Simulation summary

When AcCuTeO6 (P312) is calculated with MACE-MPA-0 (machine-learned potential), the single-crystal elastic constant C44 is 46.09 GPa, the isotropic Poisson ratio (VRH) is 0.340, the longitudinal sound speed in the polycrystalline material is 4.978 km s⁻¹, the transverse wave speed c_T in a polycrystalline solid is 2.451 km s⁻¹ and the elastic Debye temperature θ_D is 337.8 K.

When monoclinic Ba₄Pd (P2/m, No. 10) is calculated with r2SCAN+rVV10, the elastic constant C11 is 21.9 GPa, the elastic constant C12 is 6.9 GPa, the elastic constant C13 is 2.2 GPa, the elastic constant C22 is 24.4 GPa, the elastic constant C23 is 9.0 GPa and the elastic constant C33 is 20.0 GPa.

We ran r²SCAN on Rb (Fddd) and found that its number of electrons in occupied 4p states per Rb atom is 6.0 and its Rb 4p-band center vs. E_F (occupied states) is -13.78 eV.

We ran r²SCAN on orthorhombic ScTaRu (Cmcm, No. 63) and found that its ΔH_f is -0.4 eV/atom.

We ran r²SCAN on orthorhombic Cu₂HgGeS₂Te₂ (Fmm2, No. 42) (under biaxial strain of +0.8% in the (010) plane) and found that its maximum distance from Cu to its first-shell neighbors is 2.585 Å and its out-of-plane strain ε_⊥ for the (010) orientation is -0.514 %.

When epsilon-plutonium (Im-3m, No. 229) is calculated with HSE (remark: not the ground state), the DOS within ~0.2 eV of E_F is 1.516 states/eV per atom, the spin polarisation in the vicinity of the Fermi level is 70.06 % and the max. atomic spin moment m_s is 5.316 μ_B.

We ran r²SCAN on tetragonal Y₄CSe₃ (I4/mmm, No. 139) and found that its width of the energy range where the principal components of Re ε differ in sign is 0.00 eV and its average interband contribution to Im(ε) in the 800–2500 nm range is 6.4.

We ran r²SCAN on Ba2Sc12Pd10CuSb12S2 (P-4m2) and found that its bulk modulus K is 89 GPa.

When La6PtSe3S2 (C2/m) is calculated with r2SCAN+rVV10, the first-neighbor distance r(La–Pt) is 2.90 Å, the first-neighbor distance r(La–S) is 2.93 Å and the first-neighbor distance r(La–Se) is 3.03 Å.

When RbCuInF6 (Imma) is calculated with r2SCAN+U, the number of electrons in occupied 5p states per In atom is 0.5, the occupied In 5p band center relative to the valence band maximum is -3.98 eV, the number of electrons in occupied 2p states per F atom is 5.7 and the occupied F 2p band center relative to the valence band maximum is -2.98 eV.

We ran r2SCAN+rVV10 on Pm-3m KZnF₃(110) deposited on R3c BiFeO₃(11-20) and found that its ideal work of separation is 1.83 J m-2, its minimum atom–atom distance between film and substrate is 1.96 Å and its interfacial dipole shift is 0.236 eV.

When C on N's site in ZnGaON (Pca21) is calculated with r2SCAN with HSE06 band edges, the zero-phonon line (ZPL) for hole capture at q = -1 is 1.43 eV, the relaxation energy for hole capture in charge state -1 is 0.48 eV, the mean phonon energy ħω for hole capture at q = -1 is 48 meV, the lower bound on the electron–phonon coupling strength (Huang–Rhys S) for hole capture at defect charge -1 is 9.9, the classical barrier height E_b for nonradiative h⁺ capture at q = -1 is 0.47 eV and the free-to-bound emission peak (radiative hole capture, initial q = -1) is 0.95 eV.

When tetragonal NaInSe₂ (I-42d, No. 122) is calculated with HSE, the calculated smallest direct gap is 2.428 eV and the orientationally averaged effective hole mass (harmonic average) is 0.577 m_0.

When Ba8InGa2 (Imm2) is calculated with r²SCAN, the first-neighbor distance r(Ba–Ga) is 3.43 Å and the first-neighbor distance r(Ba–In) is 3.45 Å.

We ran r2SCAN+rVV10 on monoclinic C₁₀H₁₂BrNO₃S (P2₁, No. 4) and found that its ΔH_f is -0.2 eV/atom.

When tetragonal Nd₂BiN (P4/nmm, No. 129) is calculated with r2SCAN+SOC (remark: The undoped crystal's own electrons and holes change the coefficient by 10 μV/K or more up to 10²⁰ per cm³ at 300 K, up to 10²¹ at 600 K and up to 10²¹ at 900 K, and the second set's often at heavier doping and lower temperature too. Those values, of which some even have their sign reversed, hang on the overlap, and on giving electrons and holes the same relaxation time. r2SCAN can close a real gap. In the DFT code and without spin-orbit coupling, HSE06 gives these bands no gap), the Seebeck coefficient S (undoped, DOS scattering, 300 K) is -6 μV K⁻¹, the Seebeck coefficient S (undoped, DOS scattering, 600 K) is -4 μV K⁻¹ and the Seebeck coefficient S (undoped, DOS scattering, 900 K) is -6 μV K⁻¹.

When triclinic Na₂YKI₅Br (P1, No. 1) (same cell size and shape as Na₂YAgI₅Br) is calculated with GGA-PBEsol, the lowest q = 0 optical phonon frequency ν_opt (minus sign if imaginary) is 31.81 cm⁻¹.

When monoclinic La₂RuZn₆ (C2/m, No. 12) is calculated with r²SCAN, the bare conduction-electron plasma energy E_p is 2.98 eV, the lowest unscreened intraband plasma energy over electric-field directions is 2.78 eV, the lowest plasmon frequency is 12.72 eV, the plasmonic FOM (−Re ε/Im ε) at 633 nm is 0.14, the solar absorptivity of the opaque material is 41 % and the luminous transmittance T_lum for a 10 nm thin film is 23 %.

We ran DFT-LDA on B1 silver monobromide (remark: of the electrons alone, at long wavelengths) and found that its real part of the refractive index is 2.63 and its birefringence is 0.000. Experimentally, it has a refractive index of 2.253 (at 589.3 nm).

We ran GGA-PBEsol on orthorhombic Rh₂Sn₃Si (Fmm2, No. 42) and found that its lowest q = 0 optical phonon frequency ν_opt (minus sign if imaginary) is 42.63 cm⁻¹.

When orthorhombic GdMnGe₂O₇ (Cmme, No. 67) is calculated with r2SCAN+U, the rms displacement of Ge along the a axis at 298 K is 0.069 Å, the RMS atomic displacement (Ge, b axis, 298 K) is 0.068 Å, the 298 K rms displacement ⟨u_c²⟩^(1/2) of germanium atoms is 0.058 Å, the rms displacement of O along the a axis at 298 K is 0.085 Å, the RMS atomic displacement (O, b axis, 298 K) is 0.074 Å and the 298 K rms displacement ⟨u_c²⟩^(1/2) of oxygen atoms is 0.077 Å.

When triclinic AgNi₂TeO₆ (P1, No. 1) is calculated with r2SCAN+U, the elastic constant C44 is 41.1 GPa, the elastic constant C55 is 52.8 GPa, the elastic constant C66 is 59.5 GPa, the elastic constant C14 is 3.9 GPa, the elastic constant C15 is -8.5 GPa and the elastic constant C16 is 12.5 GPa.

We ran r²SCAN on the (130) surface plane of orthorhombic Hf₃NiO (Cmcm, No. 63) (NSP calculation) and found that its work function is 3.8 eV.

When the (010) surface plane of triclinic Pr₂SiO₄(CN₂) (P-1, No. 2) (N termination above O, from the bulk band edges) is calculated with r²SCAN (remark: 4f levels left out), the surface EA is 1.7 eV.

When Ti vacancy in BaSr3Ti4O12 (P4/mmm) (site 2h at 0.5 0.5 0.13) is calculated with HSE (remark: By its imaginary polar vibration the perfect crystal would distort at 0 K, and these numbers are for the undistorted form), the (2+/1+) CTL above the VBM is 0.74 eV, the (2+/1+) CTL below the CBM is 2.54 eV, the (1+/0) CTL above the VBM is 1.04 eV, the (1+/0) CTL below the CBM is 2.25 eV, the (0/4−) CTL above the VBM is 1.28 eV and the (0/4−) CTL below the CBM is 2.01 eV.

We ran HSE on trigonal KCr₂Cl₆ (P-31m, No. 162) and found that its maximum absolute local magnetic moment on Cr (atomic-sphere integration) is 3.16 μ_B.

When Ag3Sc3HfSe8 (R-3m) is calculated with r²SCAN, the zz component of the Hf electric-field-gradient tensor in its principal axis system is -0.111 ×10²¹ V/m², the hafnium electric field gradient (EFG) asymmetry parameter is 0.00, the size of the Hf NMR quadrupolar coupling C_Q is 9.04 MHz and the highest-frequency Hf NQR line is 1.94 MHz.

When Rb4Zn3F10 (I4/mmm) is calculated with r²SCAN, the first-neighbor distance r(Zn–F) is 2.01 Å and the first-neighbor distance r(Rb–F) is 2.84 Å.

When VN2F4 (P2/m) is calculated with r2SCAN+U+rVV10, the calculated band gap is 2.2 eV.

When Bi3OTe3 (P63/m) is calculated with r2SCAN+rVV10, the size of the O NMR quadrupolar coupling C_Q is 5.76 MHz, the highest-frequency O NQR line is 1.73 MHz, the zz component of the Te electric-field-gradient tensor in its principal axis system is -16.6 ×10²¹ V/m² and the tellurium electric field gradient (EFG) asymmetry parameter is 0.75.

We ran PET-OMat-S (machine-learned potential) on tetragonal NaAgMgSiTe₄ (I-4, No. 82) and found that its bulk modulus K is 29 GPa.

We ran r2SCAN+rVV10 on orthorhombic scandium oxide bromide (Pmmn, No. 59) and found that its b-axis electron effective mass is 0.80 m_0 and its electron effective mass along [100] is 2.2 m_0.